Simulation summary

* triclinic BaCu2S3SeSi [No. 1]: r2SCAN meta-GGA refractive indices for light polarised (at θ = 5° from z and φ = 149° from x) 2.207, refractive indices for light polarised (at θ = 86° from z and φ = −1° from x) 2.478, refractive indices for light polarised (at θ = 87° from z and φ = −91° from x) 2.514
* orthorhombic Ba2NO3P [No. 62]: r2SCAN meta-GGA (remark: without LO-TO splitting) top optical phonon 1098 cm⁻¹
* V5Al8 [Fmm2]: r2SCAN meta-GGA largest spin moment within a sphere 1.92 μB, best other order less best altermagnet -98 meV per magnetic atom
* monoclinic Ni8PSi2 [No. 12], (401) slab, spin-restricted: r2SCAN meta-GGA surface energy 2.1 J/m²
* Ca2V2O7 [C2/m], interstitial Ca: r²SCAN with HSE06 band edges transition level above valence band (+2/+1) 3.55 eV
* orthorhombic PSe2Y3 [No. 71]: r2SCAN meta-GGA interband ε2 (0.5 eV) 28, interband ε2 (0.75 eV) 5.0, interband ε2 (1 eV) 8.5, interband ε2 (1.25 eV) 7.8, interband ε2 (1.5 eV) 3.7, interband ε2 (2 eV) 1.9
* calcite-type AlBO3: G0W0 with the Bethe-Salpeter equation (from r²SCAN) energy of the lowest direct exciton by G0W0 and the Bethe-Salpeter equation 8.28 eV, calculated binding energy of the exciton that the optical gap counts 1.33 eV
* Cu3WO6 [Pa-3]: r²SCAN+U density 6.64 g/cm³, energy above competing phases 21 meV/atom [experiment: density = 6620 kg/m³]
* layered double perovskite CuLa2O6Sn, at a temperature of 600 K: r2SCAN meta-GGA frequency below which heat is carried (50%) 47 cm-1, frequency below which heat is carried (90%) 301 cm-1
* hexagonal FeHf6In2 [No. 189]: r2SCAN meta-GGA (remark: metallic, and in good metals electrons carry most of the heat) bulk over shear modulus 2.09, longitudinal sound speed 3.93 km/s, transverse sound speed 2.12 km/s, mean sound speed 2.37 km/s, Debye temperature 256 K, minimum lattice thermal conductivity 0.60 W/(m K)
* chalcopyrite CdP2Si: PBE0 calculated least direct gap 2.67 eV [experiment: smallest direct gap = 2.65 eV (chalcopyrite, 293 K, thermoreflectance)]
* monoclinic AuH4Rb5 [No. 12]: r²SCAN+rVV10 mean Bader basin volume (Rb) 31.5 Å³, mean Bader basin volume (Au) 47.2 Å³, mean Bader basin volume (H) 22.1 Å³
* tetragonal Ba2Pd3RhSn4 [No. 115]: r2SCAN meta-GGA electrons per atom (filled shells, Sn 5s) 1.5, band centre from the Fermi level (filled shells, Sn 5s) -7.39 eV, electrons per atom (filled shells, Sn 5p) 2.9, band centre from the Fermi level (filled shells, Sn 5p) -2.65 eV
* W(110) [Im-3m] with a ScSb(100) [Fm-3m] overlayer: r²SCAN+rVV10 work of separation 2.70 J/m², shortest distance across 2.68 Å, contact potential -0.680 eV
* tetragonal Cu2Hf2In [No. 127]: r2SCAN meta-GGA electrons per atom (filled shells, In 5p) 2.7, band centre from the Fermi level (filled shells, In 5p) -3.08 eV
* rhombohedral Ag3NO3Se [No. 161], Ag monovacancy, Δμ from equilibrium with the host's decomposition products: r²SCAN with HSE06 band edges formation energy with Fermi level in mid gap -0.07 eV
* C11H15ClN4 [P21]: r²SCAN+rVV10 energy above hull 210 meV/atom, cohesive energy 4.62 eV/atom, density 1.35 g/cm³
* orthorhombic Al2S4Sr [No. 70], Mn replacing Al, 32h site at (0.08, 0.3, 0.25): HSE06 hybrid DFT transition level above valence band (+1/0) 0.61 eV, transition level below conduction band (+1/0) 4.20 eV, transition level above valence band (0/-1) 1.40 eV, transition level below conduction band (0/-1) 3.41 eV
* tetragonal BaCuMg [No. 129]: r²SCAN+rVV10+SOC calculated band gap 0.0 eV
* orthorhombic In2P4Sr3 [No. 58], neutral In monovacancy, In-rich growth conditions: r²SCAN+rVV10 (remark: ends as P on In's site beside a vacancy of P) unrelaxed formation energy 4.39 eV, change of net moment 1 μB
* trigonal Al2La6Se14Si [No. 143]: r²SCAN+rVV10 energy above hull 0.0 meV/atom, cohesive energy 5.14 eV/atom, density 5.56 g/cm³
* triclinic C22H16N2O8 [No. 2]: r²SCAN with spin–orbit coupling valence spin splitting 0.00 meV, valence spin splitting coefficient α 0.00 eV Å, conduction spin splitting 0.00 meV, conduction spin splitting coefficient α 0.00 eV Å
* monoclinic Ni2PtSc8 [No. 12]: r2SCAN meta-GGA net spin moment (with spin-orbit coupling) 0.62 μB per formula unit
* Cs2Bi2SnS6 [C2/m]: HSE06 hybrid DFT calculated band gap 2.0 eV
* tetragonal AlBaGaTe4 [No. 125], (110) slab, half a plane of Ba termination above Te, from the bulk band edges: r²SCAN+rVV10 surface ionization energy 4.0 eV
* hexagonal CCaFKO3 [No. 187]: HSE06 hybrid DFT volume 15 Å³ per atom [experiment: volume = 14.34 Å³/atom (295 K, diffraction)]
* Rb2Pd2US4 [C2/m]: r2SCAN meta-GGA field gradient Vzz (Rb) -4.92 ×10²¹ V/m², field gradient's asymmetry (Rb) 0.06, quadrupole coupling size (Rb) 15.9 MHz, highest NQR line (Rb) 7.95 MHz
* CsNaInBi [R3m]: r2SCAN meta-GGA energy of formation -0.4 eV per atom
* tetragonal Ru2TaTi3 [No. 123], neutral Ti monovacancy (8-fold site), 24-atom supercell, elemental reference states: r²SCAN+SOC defect formation energy 4.2 eV
* monoclinic CCrFeSc2Si2 [No. 8]: r2SCAN meta-GGA field gradient Vzz (Cr) -3.42 ×10²¹ V/m², field gradient's asymmetry (Cr) 0.23, quadrupole coupling size (Cr) 12.4 MHz, highest NQR line (Cr) 6.26 MHz, field gradient Vzz (Fe) -3.33 ×10²¹ V/m², field gradient's asymmetry (Fe) 0.22
* tetragonal Al2BeN4Si [No. 121]: r²SCAN+rVV10 shear modulus 149 GPa, Young's modulus 365 GPa
* Ti4Rh3Cu4 [Immm]: r2SCAN meta-GGA nearest neighbours (Cu–Cu) 2.54 Å, nearest neighbours (Ti–Cu) 2.60 Å, nearest neighbours (Ti–Rh) 2.60 Å